First-principles data

With r2SCAN+U, we obtain for Ra₄AcMn₃O₁₂ in R-3m a hull distance of 39 meV/atom, a total DOS at the Fermi energy of 0.47 per eV per atom, an unrenormalised electronic heat capacity coefficient of 22.4 mJ/(mol K²), a calculated density of 7.99 g/cm³ and a formation energy per atom including spin-orbit coupling of -2.582 eV per atom.

With r2SCAN, we obtain for La₄Ag₂In₅ in P2/m a hull distance of 114 meV/atom, a cohesive energy (E_coh) of 3.54 eV per atom, a total DOS at the Fermi energy of 0.79 per eV per atom, an unrenormalised electronic heat capacity coefficient of 20.6 mJ/(mol K²) and a calculated density of 7.25 g/cm³.

With r2SCAN, we obtain for PtSb₂ in Pnnm a hull distance of 7 meV/atom, a cohesive energy (E_coh) of 4.11 eV per atom, a total DOS at the Fermi energy of 0.17 per eV per atom, an unrenormalised electronic heat capacity coefficient of 1.20 mJ/(mol K²), a calculated density of 10.19 g/cm³ and a formation energy per atom including spin-orbit coupling of -0.511 eV per atom. Experiment gives PtSb2 (Pa-3) a density of 10.964 g/cm³ (300 K) and a formation enthalpy of -161 kJ/mol, or -0.556 eV per atom (at 298 K, by direct synthesis calorimetry).

With r2SCAN, we obtain for LaNiAl in C2/m a hull distance of 0.0 meV/atom, a cohesive energy (E_coh) of 4.59 eV per atom, a total DOS at the Fermi energy of 0.43 per eV per atom, an unrenormalised electronic heat capacity coefficient of 3.06 mJ/(mol K²) and a calculated density of 5.95 g/cm³. Experiment gives LaNiAl (phase not stated) a Sommerfeld coefficient of 1.899 mJ/(mol K²) (heat capacity).

Calculations on TeSe in Fm-3m with r2SCAN+rVV10 yield a hull distance of 129 meV/atom, a cohesive energy (E_coh) of 2.49 eV per atom, a total DOS at the Fermi energy of 0.52 per eV per atom, an unrenormalised electronic heat capacity coefficient of 2.44 mJ/(mol K²), a calculated density of 6.42 g/cm³ and a formation energy per atom including spin-orbit coupling of 0.104 eV per atom.

Calculations on CrMnRhSi in F-43m with r2SCAN yield a hull distance of 62 meV/atom, a cohesive energy (E_coh) of 4.69 eV per atom, a total DOS at the Fermi energy of 0.38 per eV per atom, an unrenormalised electronic heat capacity coefficient of 3.56 mJ/(mol K²) and a calculated density of 7.74 g/cm³.

Calculations on Ca₂Cu₄ZnSi₃ in P-4m2 with r2SCAN yield a hull distance of 26 meV/atom, a cohesive energy (E_coh) of 3.88 eV per atom, a total DOS at the Fermi energy of 0.39 per eV per atom, an unrenormalised electronic heat capacity coefficient of 9.2 mJ/(mol K²) and a calculated density of 4.95 g/cm³.

Calculations on β-PbO2 in P42/mnm with r2SCAN yield a hull distance of 0.0 meV/atom, a cohesive energy (E_coh) of 3.80 eV per atom, a total DOS at the Fermi energy of 0.04 per eV per atom, an unrenormalised electronic heat capacity coefficient of 0.30 mJ/(mol K²), a calculated density of 9.39 g/cm³ and a formation energy per atom including spin-orbit coupling of -0.877 eV per atom. Measurements on it find a cohesive energy of 970.7 kJ/mol, or 3.354 eV per atom (298 K), a density of 9.375 g/cm³ (β, single crystal) and a formation enthalpy of -277.4 kJ/mol, or -0.9584 eV/atom (plattnerite, 298.15 K).

Calculations on TaW₂Se₄S₂ in R3m with r2SCAN+rVV10 yield a hull distance of 8 meV/atom, a cohesive energy (E_coh) of 5.49 eV per atom, a total DOS at the Fermi energy of 0.26 per eV per atom, an unrenormalised electronic heat capacity coefficient of 5.49 mJ/(mol K²), a calculated density of 8.47 g/cm³ and a formation energy per atom including spin-orbit coupling of -0.799 eV per atom.

With r2SCAN, we obtain for V₃Pd₁₂Al in P4/mmm a hull distance of 4 meV/atom, a cohesive energy (E_coh) of 4.54 eV per atom, a total DOS at the Fermi energy of 0.70 per eV per atom, an unrenormalised electronic heat capacity coefficient of 26.6 mJ/(mol K²) and a calculated density of 10.38 g/cm³.

Calculations on Fe₂RhCu in P4/mmm with r2SCAN yield a hull distance of 104 meV/atom, a cohesive energy (E_coh) of 4.71 eV per atom, a total DOS at the Fermi energy of 0.58 per eV per atom, an unrenormalised electronic heat capacity coefficient of 5.52 mJ/(mol K²) and a calculated density of 9.21 g/cm³.

Calculations on Ni₄Cu₃Si in I4/mmm with r2SCAN yield a hull distance of 53 meV/atom, a cohesive energy (E_coh) of 4.54 eV per atom, a total DOS at the Fermi energy of 0.39 per eV per atom, an unrenormalised electronic heat capacity coefficient of 7.36 mJ/(mol K²) and a calculated density of 8.72 g/cm³.

Calculations on Ca₃Hg₂ in P4/mbm with r2SCAN yield a hull distance of 0.0 meV/atom, a cohesive energy (E_coh) of 1.95 eV per atom, a total DOS at the Fermi energy of 0.72 per eV per atom, an unrenormalised electronic heat capacity coefficient of 8.55 mJ/(mol K²), a calculated density of 5.74 g/cm³ and a formation energy per atom including spin-orbit coupling of -0.571 eV per atom. Experimentally, it has a formation enthalpy of -239 kJ/mol (298 K, Knudsen effusion mass spectrometry).

Calculations on Fe₆CoPt in R-3m with r2SCAN yield a hull distance of 17 meV/atom, a cohesive energy (E_coh) of 4.96 eV per atom, a total DOS at the Fermi energy of 0.39 per eV per atom, an unrenormalised electronic heat capacity coefficient of 7.44 mJ/(mol K²), a calculated density of 10 g/cm³ and a formation energy per atom including spin-orbit coupling of -0.158 eV per atom.

With r2SCAN, we obtain for Ba₂InZrO₆ in P4/mmm a hull distance of 68 meV/atom, a cohesive energy (E_coh) of 5.72 eV per atom, a total DOS at the Fermi energy of 0.48 per eV per atom, an unrenormalised electronic heat capacity coefficient of 11.4 mJ/(mol K²) and a calculated density of 6.38 g/cm³.

With r2SCAN, we obtain for SrLaRu2Ge2 in P4mm a hull distance of 28 meV/atom, a cohesive energy (E_coh) of 4.97 eV per atom, a total DOS at the Fermi energy of 0.69 per eV per atom, an unrenormalised electronic heat capacity coefficient of 9.72 mJ/(mol K²) and a calculated density of 6.98 g/cm³.

With r2SCAN, we obtain for Y5Ag4Al in P4/mmm a hull distance of 3 meV/atom, a cohesive energy (E_coh) of 3.92 eV per atom, a total DOS at the Fermi energy of 0.54 per eV per atom, an unrenormalised electronic heat capacity coefficient of 12.7 mJ/(mol K²) and a calculated density of 6.31 g/cm³.

With r2SCAN, we obtain for GdOs₂B₂ in Fddd a hull distance of 0.0 meV/atom, a cohesive energy (E_coh) of 7.04 eV per atom, a total DOS at the Fermi energy of 0.29 per eV per atom, an unrenormalised electronic heat capacity coefficient of 3.40 mJ/(mol K²), a calculated density of 12.64 g/cm³ and a formation energy per atom including spin-orbit coupling of -0.502 eV per atom.

Calculations on Sc₃PdAu₂In₃ in P-62m with r2SCAN yield a hull distance of 0.0 meV/atom, a cohesive energy (E_coh) of 4.16 eV per atom, a total DOS at the Fermi energy of 0.37 per eV per atom, an unrenormalised electronic heat capacity coefficient of 7.92 mJ/(mol K²), a calculated density of 9.09 g/cm³ and a formation energy per atom including spin-orbit coupling of -0.821 eV per atom.

Calculations on Ba₅RhIn in C2/c with r2SCAN yield a hull distance of 51 meV/atom, a cohesive energy (E_coh) of 2.84 eV per atom, a total DOS at the Fermi energy of 0.73 per eV per atom, an unrenormalised electronic heat capacity coefficient of 12.11 mJ/(mol K²) and a calculated density of 4.45 g/cm³.

With r2SCAN, we obtain for Pt₂RhSb in Cmmm a hull distance of 83 meV/atom, a cohesive energy (E_coh) of 5.03 eV per atom, a total DOS at the Fermi energy of 0.32 per eV per atom, an unrenormalised electronic heat capacity coefficient of 3.04 mJ/(mol K²), a calculated density of 15.59 g/cm³ and a formation energy per atom including spin-orbit coupling of -0.168 eV per atom.

With r2SCAN, we obtain for Tb₅Mg₂₄ in I-43m a hull distance of 13 meV/atom, a total DOS at the Fermi energy of 0.61 per eV per atom, an unrenormalised electronic heat capacity coefficient of 42.0 mJ/(mol K²) and a calculated density of 3.21 g/cm³.

Calculations on Mn₂Pd₇Au₂ in Imm2 with r2SCAN yield a hull distance of 87 meV/atom, a cohesive energy (E_coh) of 4.04 eV per atom, a total DOS at the Fermi energy of 0.33 per eV per atom, an unrenormalised electronic heat capacity coefficient of 8.5 mJ/(mol K²), a calculated density of 11.91 g/cm³ and a formation energy per atom including spin-orbit coupling of -0.224 eV per atom.

With r2SCAN, we obtain for Pd₆BP in R-3 a hull distance of 34 meV/atom, a cohesive energy (E_coh) of 4.63 eV per atom, a total DOS at the Fermi energy of 0.47 per eV per atom, an unrenormalised electronic heat capacity coefficient of 8.80 mJ/(mol K²) and a calculated density of 9.80 g/cm³.

Calculations on Sc₂Ti₂SbAs in I4mm with r2SCAN yield a hull distance of 33 meV/atom, a cohesive energy (E_coh) of 4.74 eV per atom, a total DOS at the Fermi energy of 0.56 per eV per atom, an unrenormalised electronic heat capacity coefficient of 7.86 mJ/(mol K²), a calculated density of 5.43 g/cm³ and a formation energy per atom including spin-orbit coupling of -0.935 eV per atom.

With r2SCAN, we obtain for Ba₃Ti₂O₆ in I4/mmm a hull distance of 48 meV/atom, a cohesive energy (E_coh) of 6.05 eV per atom, a total DOS at the Fermi energy of 0.29 per eV per atom, an unrenormalised electronic heat capacity coefficient of 7.5 mJ/(mol K²) and a calculated density of 5.80 g/cm³.

Calculations on B19 MoRh with r2SCAN yield a hull distance of 0.0 meV/atom, a cohesive energy (E_coh) of 5.73 eV per atom, a total DOS at the Fermi energy of 0.74 per eV per atom, an unrenormalised electronic heat capacity coefficient of 3.50 mJ/(mol K²) and a calculated density of 11.4 g/cm³.

With r2SCAN+rVV10, we obtain for Tl₅I₆ in C2/m a hull distance of 59 meV/atom, a cohesive energy (E_coh) of 2.47 eV per atom, a total DOS at the Fermi energy of 0.51 per eV per atom, an unrenormalised electronic heat capacity coefficient of 13.2 mJ/(mol K²), a calculated density of 6.43 g/cm³ and a formation energy per atom including spin-orbit coupling of -0.537 eV per atom.

With r2SCAN, we obtain for LaY₃Co in C2/m a hull distance of 14 meV/atom, a cohesive energy (E_coh) of 4.24 eV per atom, a total DOS at the Fermi energy of 0.82 per eV per atom, an unrenormalised electronic heat capacity coefficient of 9.65 mJ/(mol K²) and a calculated density of 5.20 g/cm³.

With r2SCAN, we obtain for MnRuAs₆ in C2/m a hull distance of 21 meV/atom, a cohesive energy (E_coh) of 3.60 eV per atom, a total DOS at the Fermi energy of 0.07 per eV per atom, an unrenormalised electronic heat capacity coefficient of 1.36 mJ/(mol K²) and a calculated density of 6.40 g/cm³.

Calculations on Sc₃NiAl₂C in Fd-3m with r2SCAN yield a hull distance of 0.0 meV/atom, a cohesive energy (E_coh) of 5.19 eV per atom, a total DOS at the Fermi energy of 0.36 per eV per atom, an unrenormalised electronic heat capacity coefficient of 6.02 mJ/(mol K²) and a calculated density of 3.91 g/cm³.

With r2SCAN, we obtain for ScCo₂Ge₄ in Pnma a hull distance of 33 meV/atom, a cohesive energy (E_coh) of 4.44 eV per atom, a total DOS at the Fermi energy of 0.27 per eV per atom, an unrenormalised electronic heat capacity coefficient of 4.48 mJ/(mol K²) and a calculated density of 7.35 g/cm³.